Calculated properties

1. rhombohedral RbLaO2 (R-3m), 5 GPa: PET-OMAD-S (machine-learned potential) volume 18 Å³ per atom; vs expt.: RbLaO2 (R-3m) at ambient pressure: volume = 19.82 Å³/atom (diffraction)
2. triclinic Zn2(Se2O4)(SeO3) (P1): r²SCAN+rVV10 volume 15 Å³ per atom
3. NiCoCl4 (Imma): r²SCAN+U volume 21 Å³ per atom
4. Fe4V2O11 (P321): r²SCAN+rVV10 volume 12 Å³ per atom